First-principles data

trirutile ZnSb2O6 by DFT-r2SCAN → volume 11.3 Å³ per atom [experimental value: volume 11.19 Å³/atom (diffraction)]
tetragonal Zn3S2Te (I-4m2, no. 119), (001)-plane biaxial strain: +3.6% by DFT (LDA) → volume 21.5 Å³ per atom